crystal & space group & case & experiment & theory & remark & result \\
\hline
Cmc21 MoP2(010) on Imma Zn2SnO4(011) [spinel (111)] & - & - & - & r2SCAN+rVV10 & this method failed a lab check: work of separation & interfacial work of separation 2.52 J m-2 \\
Sc$_3$Zn$_4$Ga$_2$ & C2/m & - & - & r2SCAN & - & electric field gradient V$_{zz}$ at Ga 6.18 ×10²¹ V/m²; gallium electric field gradient (EFG) asymmetry parameter 0.01; magnitude of the Ga quadrupole coupling constant 25.6 MHz; highest pure quadrupole resonance frequency of gallium 12.8 MHz \\
trizinc diantimonide (Zn$_3$Sb$_2$) & P4$_2$/nmc & (001) face & - & r2SCAN+rVV10 & - & surface energy 0.55 J m-2 \\
Sr$_7$Tl$_3$N$_2$ & Cmmm & - & - & r2SCAN & - & ΔH$_f$ -0.60 eV/atom \\
UTiNb$_2$O$_{10}$ & Fddd & at T = 300 K & - & r2SCAN & - & size of cubic forces relative to harmonic forces in per cent for classical thermal motion 15; percent of heat-carrying phonon scattering due to four-phonon processes 11; off-diagonal contribution to lattice thermal conductivity in percent 33 \\
Li$_2$CdSn & Fm$\bar{3}$m & - & - & r2SCAN & - & superconducting energy gap 0.49 meV; relative variation of the superconducting energy gap Δ 52 %; London length λ$_L$ 42 nm; coherence length 230 nm; phonon-enhanced Sommerfeld coefficient 5.1 mJ/(K² mol of formula units); D(E$_F$) including both spins 0.28 per eV per atom \\
Mg$_2$GdAg & I4/mmm & - & - & PBEsol & - & a-axis length 4.933 angstrom; c-axis length 7.019 angstrom; volumetric mass density 6.099 g/cm3; average nearest-neighbor distance 3.027 angstrom \\
Ge(SH)$_2$S & Imm2 & - & - & r2SCAN+rVV10 & - & energy above the convex hull 24 meV/atom; cohesive energy 3.26 eV/atom; volumetric mass density 2.58 g/cm3 \\
Mg$_6$Pd$_2$Bi & Immm & - & - & r2SCAN & - & N(E$_F$) with SOC 0.37 per eV per atom \\
AgZnAsS$_3$ & Cc & - & - & r2SCAN & - & electron density-of-states effective mass 0.90 m0; effective DOS N$_c$ (T = 300 K) 2.1e+19 cm^-3; gap to the next-higher conduction band 0.06 eV; hole mass 1.3 m0; hole DOS mass m$_{dh}$ 2.4 m0; 300 K effective density of valence-band states N$_V$ 9.1e+19 cm^-3 \\
CaCuCrSe$_3$ & P2$_1$/m & - & - & r2SCAN & - & elastic constant C$_{44}$ 30.1 GPa; elastic constant C$_{55}$ 29.0 GPa; elastic constant C$_{66}$ 43.4 GPa; elastic constant C$_{15}$ -6.5 GPa; elastic constant C$_{25}$ -3.3 GPa; elastic constant C$_{35}$ 8.4 GPa \\
Zr$_8$C$_3$N$_2$ & C2/m & - & - & r2SCAN & - & volumetric mass density 6.47 g/cm3; signed distance to the hull of all other phases (positive above) 27 meV/atom; cohesive energy 7.14 eV/atom; DOS at E$_F$ 0.36 per eV per atom \\
Cs4(HSeO4)2(H3AsO4)(SeO4) & P21 & - & - & r2SCAN & - & elastic constant C$_{11}$ 23.7 GPa; elastic constant C$_{12}$ 14.0 GPa; elastic constant C$_{13}$ 15.3 GPa; elastic constant C$_{22}$ 28.2 GPa; elastic constant C$_{23}$ 13.7 GPa; elastic constant C$_{33}$ 29.7 GPa \\
monoclinic TiO & C2/m & at 600 K & - & r2SCAN+U & - & median phonon MFP for thermal transport 28 nm; v$_{median}$ of heat-carrying phonons 4.2 km s⁻¹; median phonon lifetime (heat-carrying modes) 5.6 ps \\
rhombohedral boron monosulfide & - & point defect Vac$_{B}$, Δμ at the growth limit of lowest defect ΔH$_f$ & - & r2SCAN+rVV10 with HSE06 band edges & further charges may be stable & defect formation energy at the valence band maximum (q = 0) 2.52 eV; defect formation energy at the valence band maximum (q = -1) 2.73 eV; defect formation energy at the valence band maximum (q = -2) 5.30 eV \\
Hf$_3$Zr$_6$Ti$_3$Fe$_2$Se$_4$ & P31m & at p = 6 GPa & - & r2SCAN & - & volume strain ε$_V$ -4.135 % \\
KBOC (K$_3$B$_6$O$_{10}$Cl) & R3m & - & - & r2SCAN & - & wavenumber of the most intense infrared band 1329 cm⁻¹; IR intensity of the most intense mode 4253 km/mol; sum of infrared (IR) band intensities 15880 km/mol; highest infrared-active longitudinal optical mode frequency 1439 cm⁻¹ \\
CaCrFeC$_2$ & I$\bar{4}$m2 & - & - & r2SCAN & - & N_3d(E$_F$) of Ca in states/(eV·Ca atom) 0.19; N_3d(E$_F$) of Cr in states/(eV·Cr atom) 0.66; N_3d(E$_F$) of Fe in states/(eV·Fe atom) 0.76; N_2p(E$_F$) of C in states/(eV·C atom) 0.13 \\
Nb$_2$VB$_2$ & P4/mbm & - & - & r2SCAN & - & N_4d(E$_F$) of Nb in states/(eV·Nb atom) 0.29; N_3d(E$_F$) of V in states/(eV·V atom) 0.74; N_2p(E$_F$) of B in states/(eV·B atom) 0.076 \\
rock salt hafnium(III) nitride & - & - & resistivity = 33 μΩ cm (295 K, handbook value) & PBEsol & - & electron-phonon resistivity at 300 K 11.0 μΩ cm \\
Cs$_3$LaF$_7$ & Cm & - & - & HSE06 & - & calculated E$_{gap}$ 1.76 eV \\
Sc6MgZn5 & Immm & - & - & r2SCAN & - & imaginary part of the interband dielectric function at 3 eV 11; imaginary part of the interband dielectric function at 5 eV 8.1 \\
W$_2$Ga$_3$Al$_4$ & C2/m & - & - & r2SCAN & - & unscreened free-electron (Drude) plasma energy 3.13 eV; lowest principal unscreened plasma frequency 2.93 eV; lowest plasmon energy ħω_pl 18.00 eV; percentage of solar radiation absorbed by an opaque slab 50 %; fraction of daylight transmitted by a 10-nm-thick film 20 %; bandwidth of hyperbolic dispersion 0.00 eV \\
La2Pd4GaP3 & P-4m2 & - & - & r2SCAN & - & magnitude of the Ga quadrupole coupling constant 35.8 MHz; highest pure quadrupole resonance frequency of gallium 17.9 MHz \\